DFT results

Y2Ru5B4 (Fmmm) / r2SCAN meta-GGA / formation energy: -0.5 eV atom⁻¹
Ba2SrYSe4 (P2/m) / r2SCAN+rVV10 / formation energy: -2.3 eV atom⁻¹
Pb6S2Te3Se (Cm) / GGA-PBEsol / formation energy: -0.4 eV atom⁻¹
rhombohedral Hf2 Ni1 Sn3 (R-3m) / DFT-LDA / formation energy: -0.1 eV atom⁻¹
tetragonal B2 Mn4 Si1 W1 (I4/mcm) / r2SCAN meta-GGA / formation energy: -0.3 eV atom⁻¹
monoclinic Lu1 Nb2 O8 Y1 (C2) / SCAN+rVV10 / formation energy: -3.6 eV atom⁻¹
rhombohedral As1 Te2 Tl1 (R3m) / RPA@r2SCAN / formation energy: -0.1 eV atom⁻¹
hexagonal Ca1 In3 (P63/mmc) / r2SCAN meta-GGA / formation energy: -0.4 eV atom⁻¹
SrCaLa4C2Sn2 (I4/mmm) / BEEF-vdW (remark: doubtful: it includes the strain energy of another functional's geometry) / formation energy: -0.5 eV atom⁻¹
orthorhombic ordered Ta2.5Nb1.5Pt (Amm2) / BEEF-vdW / formation energy: -0.2 eV atom⁻¹
titanite-type CaSi2O5 (C2/c) / GGA-PBE / formation energy: -2.8 eV atom⁻¹ [experiment: CaSi2O5 (P-1): formation enthalpy -2483 kJ/mol (by high-temperature oxide melt calorimetry)]
Al5S6 (C2/m) / LAK (remark: doubtful: it includes the strain energy of another functional's geometry) / formation energy: -0.8 eV atom⁻¹
monoclinic Ca2 O5 Te1 (P21/c) / r2SCAN meta-GGA / formation energy: -2.4 eV atom⁻¹
monoclinic C12H32N2S9 (C2) / r2SCAN+D3(BJ) / formation energy: -0.2 eV atom⁻¹
tetragonal Cr1 O4 Sb1 (I41md) / r2SCAN+U / formation energy: -2.0 eV atom⁻¹
HfZr2Co4As4 (Pm) / r2SCAN meta-GGA / formation energy: -0.7 eV atom⁻¹
CaAl3C2N (P63/mmc) / r2SCAN meta-GGA / formation energy: -0.6 eV atom⁻¹
Pd3SnO5 (C2/c), no spin / r2SCAN+rVV10 / formation energy: -0.8 eV atom⁻¹
monoclinic Ca1 Cu1 O2 (C2/m) / r2SCAN+U / formation energy: -2.0 eV atom⁻¹
trigonal La1 Pd2 Sc1 Zn2 (P-3m1) / r2SCAN meta-GGA / formation energy: -0.7 eV atom⁻¹
trigonal C2 Ta2 Zr1 (P-3m1) / r2SCAN meta-GGA / formation energy: -0.7 eV atom⁻¹
hexagonal F6 In1 Th1 Tl1 (P-6) / SevenNet-l3i5 (machine-learned potential) / formation energy: -3.1 eV atom⁻¹
tulameenite (FePt2Cu) / r2SCAN meta-GGA / formation energy: -0.3 eV atom⁻¹
monoclinic Cl6 K1 V1 Zn1 (C2/c) / r2SCAN+U+rVV10 / formation energy: -1.6 eV atom⁻¹
tetragonal Al1 In2 N4 Sc1 (I-4) / GGA-PBEsol / formation energy: -0.8 eV atom⁻¹
TlSc4Se3 (P63/mmc) / r2SCAN meta-GGA / formation energy: -1.4 eV atom⁻¹
orthorhombic Bi2 Cs1 Pt2 Rb3 Sb2 (Amm2), superlattice with a 1 + 1 repeat / PET-OMat-S (machine-learned potential) / formation energy: -0.4 eV atom⁻¹
orthorhombic Al3 Ga3 Ir2 Rh4 (Pmmm), superlattice with a 2 + 2 repeat / HSE06 hybrid DFT / formation energy: -1.1 eV atom⁻¹
crocoite (PbCrO4) / GGA-PBEsol / formation energy: -1.7 eV atom⁻¹ [experiment: formation enthalpy -225.2 kcal/mol, or -1.628 eV/atom (single crystal, 298 K)]
tetragonal Dy1 Li2 Nd1 O2 Se2 (P4mm) / r2SCAN meta-GGA / formation energy: -2.6 eV atom⁻¹
tetragonal Mn1 O5 Pb1 Zr1 (P4/nmm) / r2SCAN+U+rVV10 / formation energy: -2.3 eV atom⁻¹
tetragonal O1 Rb10 (P4/m), without spin polarization / r2SCAN meta-GGA / formation energy: -0.3 eV atom⁻¹